orthorhombic Cu2SnTe3(010) on hexagonal Nb3S4(10-10) was studied in r2SCAN+rVV10, where its interface separation energy equals 1.05 J/m², its shortest nearest-neighbor distance across the interface equals 2.74 angstrom and its contact potential equals 0.58 eV.
Within DFT-HSE06, BiCr2O5 in P212121 is found to have a computed smallest direct band-gap energy Eg,dir of 2.73 eV.
Within DFT-r2SCAN, YSnF7 in P21/c is found to have an elastic constant C11 of 98.7 GPa, an elastic constant C12 of 24.1 GPa, an elastic constant C13 of 42.5 GPa, an elastic constant C22 of 71.8 GPa, an elastic constant C23 of 42.4 GPa and an elastic constant C33 of 108 GPa.
ReO3-type scandium fluoride was studied in PBE0, where its cell length a equals 4.033 angstrom. Experimentally, it has a = 4.013 Å (300 K, diffraction).
Within DFT-r2SCAN, LaNiBN in P4/nmm is found to have an elastic constant C11 of 239 GPa, an elastic constant C12 of 107 GPa, an elastic constant C13 of 137 GPa, an elastic constant C33 of 186 GPa, an elastic constant C44 of 72.3 GPa and an elastic constant C66 of 92.5 GPa.
Within r2SCAN with HSE06 band edges, a vacancy on the sulfur sublattice in defect chalcopyrite zinc thiogallate in I-4 (remark: further charges may be stable) is found to have a PL band width W(300 K) for electron capture by the +2 state of 0.56 eV.
Within r2SCAN+rVV10 with HSE06 band edges, the orthorhombic Si2N2O(110)/cubic ZnAl2S4(100) heterojunction is found to have a VBO (film relative to the substrate) of -0.505 eV and a CBO (film relative to the substrate) of 2.73 eV.
Li3Y(BO3)2 in P21/c (300 K) was studied in DFT-r2SCAN, where its 3rd-order/2nd-order force ratio in percent for thermal displacements with classical statistics equals 14, its Γ_4ph as a percentage of Γ_total for heat-carrying phonons equals 8 and its percentage of κ_lat carried by phonon coherences equals 17.
Within MACE-MPA-0 (machine-learned potential), GeP2 in Pa-3 (at 4 GPa) (remark: without LO-TO splitting) is found to have a highest optical phonon frequency at Γ of 480 cm-1.
Within DFT-r2SCAN, Y5AuZn2 in I4/mcm is found to have an intraband plasma frequency of 1.89 eV, a root-mean-square Fermi velocity of 1.89 ×10⁵ m/s, a ρ·λ of 29.3 ×10⁻¹⁶ Ω m², a smallest principal plasma frequency of 1.53 eV, a largest principal value of ωp of 2.04 eV and a resistivity scaling figure of merit ρλ for the best axis of 26.4 ×10⁻¹⁶ Ω m².
Within DFT-r2SCAN, Ba2CaMg in P4/mmm (remark: metallic, and in good metals electrons carry most of the heat) is found to have a K/G of 1.88, a longitudinal acoustic velocity of 2.82 km s⁻¹, a sound velocity vT (shear mode) of 1.58 km s⁻¹, a Debye velocity of 1.75 km s⁻¹, a ΘD of 143 K and a minimum lattice thermal conductivity κ_min of 0.25 W m-1 K-1.
Hf2Nb3N4 in P-3m1 was studied in rVV10, where its density of states N(E) averaged over approximately EF ± 0.2 eV equals 0.334 states/eV per atom.